First-principles data

Cd2ZnS3 in Imm2 was studied in r²SCAN shifted to the HSE06 gap, where its refractive index at 589 nm (along a) equals 2.44, its refractive index at 589 nm (along b) equals 2.46 and its refractive index at 589 nm (along c) equals 2.45.

Na3Ca2PaS6 (sodium calcium protactinium sulfide) in C2/m, no. 12 was studied in r²SCAN shifted to the HSE06 gap, where its refractive index at 589 nm (perpendicular to the ab plane) equals 2.18, its refractive index at 589 nm (along b) equals 2.25 and its refractive index at 589 nm (along a) equals 2.26.

Within r²SCAN shifted to the HSE06 gap, Li6Gd(BO3)3 in P21/c is found to have a refractive index at 589 nm (at 23° from c) of 1.59, a refractive index at 589 nm (along b) of 1.64 and a refractive index at 589 nm (at 38° from a) of 1.64.

Sn2GeS4 in P21/m, no. 11 was studied in r²SCAN+rVV10 shifted to the HSE06 gap, where its refractive index at 589 nm (at 32° from a) equals 3.14, its refractive index at 589 nm (at 15° from c) equals 3.35 and its refractive index at 589 nm (along b) equals 3.36.

Within r²SCAN shifted to the HSE06 gap, HfV4S8 in P63/mmc is found to have a refractive index at 589 nm (across c) of 3.74 and a refractive index at 589 nm (along c) of 3.37.

Within r²SCAN+U shifted to the HSE06 gap, Mn3O4 in I41/amd is found to have a refractive index at 589 nm (across c) of 2.38 and a refractive index at 589 nm (along c) of 2.03. Experimentally, it has a refractive index of 2.46 (at 671 nm, in the basal plane, immersion method) and a refractive index of 2.15 (at 671 nm, along c, immersion method).

NaMoSbO5 in P21/c, no. 14 was studied in r²SCAN shifted to the HSE06 gap, where its refractive index at 589 nm (at 11° from c) equals 2.02, its refractive index at 589 nm (along b) equals 2.04 and its refractive index at 589 nm (at 23° from a) equals 2.05.

Within r²SCAN+rVV10 shifted to the HSE06 gap, C3H6AuIN2S in P21/c is found to have a refractive index at 589 nm (at 38° from c) of 2.05, a refractive index at 589 nm (along b) of 2.14 and a refractive index at 589 nm (at 28° from a) of 2.21.

Within r²SCAN+rVV10 shifted to the HSE06 gap, Sr2AcPaAs4 in P2/m is found to have a refractive index at 589 nm (at 34° from c) of 3.31, a refractive index at 589 nm (at 15° from a) of 3.35 and a refractive index at 589 nm (along b) of 3.60.

K2SrZrTe4 (potassium strontium zirconium telluride) in P2/m, no. 10 was studied in r²SCAN+rVV10 shifted to the HSE06 gap, where its refractive index at 589 nm (at 30° from c) equals 3.20, its refractive index at 589 nm (along b) equals 3.90 and its refractive index at 589 nm (at 13° from a) equals 4.05.

Within r²SCAN shifted to the HSE06 gap, ScNbO4 in I41/a is found to have a refractive index at 589 nm (across c) of 2.31 and a refractive index at 589 nm (along c) of 2.17.

Pb8Y6OF32 in R-3, no. 148 was studied in r²SCAN shifted to the HSE06 gap + spin-orbit coupling, where its refractive index at 589 nm (across c) equals 1.79 and its refractive index at 589 nm (along c) equals 1.80.

LiFeAs2O7 in C2, no. 5 was studied in r²SCAN+U shifted to the HSE06 gap, where its refractive index at 589 nm (at 15° from a) equals 1.85, its refractive index at 589 nm (at 29° from c) equals 1.91 and its refractive index at 589 nm (along b) equals 1.91.

Tl2HfBr4F2 in C2/m was studied in r²SCAN+rVV10 shifted to the HSE06 gap, where its refractive index at 589 nm (at 45° from c) equals 1.96, its refractive index at 589 nm (along b) equals 2.14 and its refractive index at 589 nm (at 34° from a) equals 2.20.

Within r²SCAN+U+rVV10 shifted to the HSE06 gap, dittmarite-type NH4CoPO4·H2O is found to have a refractive index at 589 nm (along a) of 1.64, a refractive index at 589 nm (along b) of 1.62 and a refractive index at 589 nm (along c) of 1.65.

Within r²SCAN+U shifted to the HSE06 gap, Rb3Cu2CoF9 (rubidium copper cobalt fluoride) in Cm, no. 8 is found to have a refractive index at 589 nm (at 20° from c) of 1.65, a refractive index at 589 nm (along b) of 1.66 and a refractive index at 589 nm (at 19° from a) of 1.66.

Zn2AuGaTe4 (zinc gold gallium telluride) in I-42m, no. 121 was studied in r²SCAN+rVV10 shifted to the HSE06 gap, where its refractive index at 589 nm (across c) equals 3.67 and its refractive index at 589 nm (along c) equals 3.58.

Within r²SCAN shifted to the HSE06 gap + spin-orbit coupling, RbPoO2(OH) in P-1, no. 2 is found to have a refractive index at 589 nm (at 14° from b) of 1.84, a refractive index at 589 nm (at 36° from a) of 2.00 and a refractive index at 589 nm (at 54° from a) of 2.01.

SiSeS in Ima2, no. 46 was studied in r²SCAN+rVV10 shifted to the HSE06 gap, where its refractive index at 589 nm (along a) equals 2.40, its refractive index at 589 nm (along b) equals 2.17 and its refractive index at 589 nm (along c) equals 2.16.

Within r²SCAN shifted to the HSE06 gap, SrCaCu2O4 (strontium calcium copper oxide) in Amm2, no. 38 is found to have a refractive index at 589 nm (along a) of 2.89, a refractive index at 589 nm (along b) of 1.84 and a refractive index at 589 nm (along c) of 2.06.

AlVW2O8 (aluminum vanadium tungsten oxide) in P2/c, no. 13 was studied in r²SCAN+U shifted to the HSE06 gap, where its refractive index at 589 nm (nearly perpendicular to the bc plane) equals 2.57, its refractive index at 589 nm (along b) equals 2.45 and its refractive index at 589 nm (at 9° from c) equals 2.79.

Tl2IF5 in P-1, no. 2 was studied in r²SCAN+rVV10 shifted to the HSE06 gap, where its refractive index at 589 nm (at 52° from a) equals 1.87, its refractive index at 589 nm (at 21° from b) equals 2.06 and its refractive index at 589 nm (at 38° from a) equals 2.11.

Within r²SCAN+rVV10 shifted to the HSE06 gap, Zn2(O2)F4 in C2/m, no. 12 is found to have a refractive index at 589 nm (at 34° from a) of 1.46, a refractive index at 589 nm (at 29° from b) of 1.48 and a refractive index at 589 nm (at 11° from c) of 1.52.

Within r²SCAN shifted to the HSE06 gap, Gd2Ag2SeS3 in Cm, no. 8 is found to have a refractive index at 589 nm (nearly perpendicular to the ab plane) of 2.84, a refractive index at 589 nm (along b) of 2.91 and a refractive index at 589 nm (at 6° from a) of 2.94.